Calculated properties

HSE06+D3 run on Xe (space group #229), under 3 GPa finished: theoretical smallest direct gap = 7.589 eV; vs lab value: Xe (Fm-3m) at ambient pressure: band gap 9.3 eV (exciton series limit in absorption and reflection)
DFT (r2SCAN) run on DyAgCu4 (space group #216) finished: largest spin moment on one atom = 4.755 μB
DFT (r2SCAN) run on InAl4BAs6 (space group #8) finished: hole mass (harmonic mean over directions) = 0.212 m_e, median energy of the optical transitions = 4.636 eV
DFT (r2SCAN) run on B27-TiB, [100] axis strained uniaxially by +1.5% finished: lattice constant a = 6.196 Å, lattice constant b = 3.041 Å, lattice constant c = 4.540 Å, density = 4.556 g/cm³, mean distance to the nearest neighbour = 2.084 Å, shortest distance from B to its first shell of neighbours = 1.810 Å; vs lab value: TiB (Pnma): a = 6.14, c = 4.57 Å (polycrystal, Debye-Scherrer X-ray powder diffraction, on the paper's own axes); unstrained TiB (Pnma): density 4.5 g/cm³
r2SCAN+rVV10 run on C16H10N4 (space group #14) finished: electrons per atom (filled shells, C 2p) = 2.7, band centre from the valence band top (filled shells, C 2p) = -4.92 eV, electrons per atom (filled shells, H 1s) = 0.7, band centre from the valence band top (filled shells, H 1s) = -5.70 eV, electrons per atom (filled shells, N 2p) = 3.5, band centre from the valence band top (filled shells, N 2p) = -3.71 eV
r2SCAN+U run on Sr2TaMoO6 (space group #87) (remark: has imaginary modes; without LO-TO splitting) finished: highest zone-center phonon = 834 cm⁻¹
hybrid DFT (HSE06) run on LiZrCl4 (space group #10) finished: theoretical band gap = 0.0 eV
r2SCAN+rVV10 run on Fm-3m LaBi(100) on Fm-3m Rb2TeCl6(100) finished: shortest distance across = 2.75 Å, interface dipole = 0.49 eV
DFT (r2SCAN) run on Hf7B6CN2 (space group #65) finished: formation energy = -1.2 eV per atom
DFT (r2SCAN) run on Ir7Zn4Ge6 (space group #229) finished: shear modulus = 75 GPa, Young's modulus = 199 GPa
r2SCAN+rVV10 shifted to the HSE06 gap run on KCaScBr6 (space group P-31c) finished: refractive index at long wavelengths = 1.77, electronic permittivity = 3.13, refractive index at 589 nm = 1.81, birefringence at long wavelengths = 0.012, birefringence at 589 nm = 0.013, Abbe number = 27
r2SCAN+rVV10 run on BaPdAuBi2 (space group #11) finished: states at the Fermi level per eV per atom of its element (Ba 5d) = 0.29, states at the Fermi level per eV per atom of its element (Pd 4d) = 0.27, states at the Fermi level per eV per atom of its element (Au 5d) = 0.11, states at the Fermi level per eV per atom of its element (Bi 6s) = 0.032, states at the Fermi level per eV per atom of its element (Bi 6p) = 0.51
DFT (r2SCAN) run on 4H-ZnSe finished: mean phonon frequency (Zn) = 147 cm-1, mean phonon frequency (Se) = 160 cm-1
r2SCAN+rVV10 with HSE06 band edges run on CdC4N2H4Cl2 (space group C2/m), N vacancy finished: transition level above valence band (0/-1) = 2.71 eV, transition level below conduction band (0/-1) = 1.14 eV
DFT (r2SCAN) run on La3Pd8Zn3 (space group C2/m) finished: formation energy = -0.7 eV per atom
DFT (r2SCAN) run on a-Ta–Cu–N (51 at.% Ta, 27 at.% Cu and 22 at.% N) (remark: a learned potential made the glass) finished: harmonic heat capacity (100 K) = 0.125 J/(g K), harmonic heat capacity (150 K) = 0.156 J/(g K), harmonic heat capacity (200 K) = 0.174 J/(g K), harmonic heat capacity (250 K) = 0.187 J/(g K), harmonic heat capacity (300 K) = 0.195 J/(g K), harmonic heat capacity (400 K) = 0.205 J/(g K)